Simulation summary

crystal & space group & system & functional & remark & result & observed \\
\hline
rhombohedral KNiP$_{3}$O$_{9}$ & R3, rhombohedral & - & r2SCAN+U+rVV10 & - & computed least direct gap 5.11 eV & - \\
trigonal Ba$_{3}$Bi$_{2}$RuO$_{9}$ & P$\bar{3}$c1, trigonal & 99Ru Mössbauer parameters & r²SCAN & - & isomer shift against Ru metal (Ru) -0.05 mm/s; quadrupole coupling (Ru) 0.07 mm/s & - \\
CuAlCl4 & P-42c & - & r²SCAN & - & mean on site force constant (Cu) 43 N/m; mean on site force constant (Al) 255 N/m; mean on site force constant (Cl) 101 N/m & - \\
orthorhombic Y$_{4}$HgTe$_{3}$ & Cmmm, orthorhombic & - & r2SCAN+rVV10 & - & magnetic moment 0.0 μB/atom & - \\
V15MoFe4 & P4/mmm & - & r²SCAN & - & site moments (Mo) 0.11 μB & - \\
orthorhombic La$_{3}$NS$_{3}$ & Pnma, orthorhombic & - & r²SCAN & - & formation energy -2.3 eV/atom & - \\
monoclinic RbIrNbO$_{6}$ (011) surface & P2, monoclinic & - & r²SCAN & may be polar & surface energy 0.7 J/m2 & - \\
orthorhombic SrLaIn$_{6}$ & Pmm2, orthorhombic & - & r²SCAN & - & mean Bader charge (Sr) 1.32 e; mean Bader charge (La) 1.33 e; mean Bader charge (In) -0.44 e & - \\
trigonal Ga$_{12}$OS$_{11}$ & P321, trigonal & - & HSE06+D3 & - & density 4.11 g/cm³ & - \\
rutile FeF2 & P42/mnm & - & LDA & - & spin moment of Fe 3.25 μB & ordered moment 4.05 μB (rutile, powder, for Fe, neutron diffraction) \\
CaBi$_{2}$S$_{4}$ & - & neutral sulfur vacancy (6-fold site) in a sheet, 28-atom supercell & LDA & doubtful & electron affinity 5.3 eV & - \\
trigonal Rb$_{3}$CdNi$_{2}$F$_{9}$ & P$\bar{3}$m1, trigonal & - & r2SCAN+U shifted to the HSE06 gap & - & refractive index at long wavelengths 1.54; electronic permittivity 2.38; refractive index at 589 nm 1.55; birefringence at long wavelengths 0.001; birefringence at 589 nm 0.002; Abbe number 69 & - \\
hexagonal Ta$_{2}$Nb$_{5}$N$_{7}$ & P$\bar{6}$m2, hexagonal & substitutional phosphorus on the nitrogen site (site 3 of 4), 14.3% P doping & HSE & - & computed gap between filled and empty levels 0.000 eV & - \\
SrLaAsS & R3m & - & r2SCAN+rVV10 & - & field gradient Vzz (S) -1.10 ×10²¹ V/m²; field gradient's asymmetry (S) 0.00; quadrupole coupling size (S) 1.85 MHz; highest NQR line (S) 0.925 MHz & - \\
triclinic C$_{15}$H$_{9}$Br$_{2}$NO$_{3}$ & P$\bar{1}$, triclinic & - & HSE & - & computed band gap 2.5 eV & - \\
Sr2Ir2CuSi3 & Amm2 & - & r²SCAN & - & absorption of a small sphere in water (400 to 700 nm) 21 μm²/μm³; absorption of a small sphere in water (700 to 1350 nm) 4.7 μm²/μm³ & - \\
MgSnSb2 & I-42d & Li on Mg's site & HSE & - & transition level above valence band (0/-1) 0.02 eV; transition level below conduction band (0/-1) 1.00 eV & - \\
SrFeOsO6 & P312 & - & r2SCAN+U & - & interband ε2 (0.5 eV) 7.9; interband ε2 (0.75 eV) 2.5; interband ε2 (1 eV) 0.09; interband ε2 (1.25 eV) 0.25; interband ε2 (1.5 eV) 2.1; interband ε2 (2 eV) 1.8 & - \\
orthorhombic Ba$_{6}$Mg$_{7}$F$_{26}$ & Immm, orthorhombic & electron transport & r2SCAN with spin–orbit coupling & - & highest power factor over relaxation time (300 K) 3.0 ×10¹⁰ W/(m K² s); highest power factor over relaxation time (600 K) 8.0 ×10¹⁰ W/(m K² s); highest power factor over relaxation time (900 K) 13 ×10¹⁰ W/(m K² s) & - \\
orthorhombic Ca$_{3}$Ni$_{4}$Si$_{4}$ (101) surface & Immm, orthorhombic & spin polarisation off & GGA-PBEsol & - & surface energy 1.2 J/m2 & - \\
triclinic ordered Ba$_{2}$GeTe$_{2.5}$Se$_{1.5}$ & P1, triclinic & - & r2SCAN+rVV10 & - & band centre from the valence band top (filled shells, Te 5s) -10.34 eV; electrons per atom (filled shells, Te 5p) 4.8; band centre from the valence band top (filled shells, Te 5p) -1.72 eV; electrons per atom (filled shells, Se 4p) 4.9; band centre from the valence band top (filled shells, Se 4p) -2.31 eV & - \\
trigonal Fe$_{5}$Sn & P$\bar{3}$m1, trigonal & - & r²SCAN & - & formation energy 0.0 eV/atom & - \\
monoclinic ordered AgAl$_{0.25}$In$_{0.75}$Se$_{2}$ & C2, monoclinic & - & HSE & - & computed band gap 1.3 eV & - \\
amorphous In$_{0.65}$Hf$_{0.24}$Zr$_{0.11}$O$_{1.68}$ & - & - & r2SCAN+rVV10 & a learned potential made the glass; this method failed its lab check; its conductivities tend to be low & Allen-Feldman thermal conductivity (100 K) 0.430 W/(m K); Allen-Feldman thermal conductivity (150 K) 0.578 W/(m K); Allen-Feldman thermal conductivity (200 K) 0.684 W/(m K); Allen-Feldman thermal conductivity (250 K) 0.757 W/(m K); Allen-Feldman thermal conductivity (400 K) 0.870 W/(m K); Allen-Feldman thermal conductivity (500 K) 0.904 W/(m K) & - \\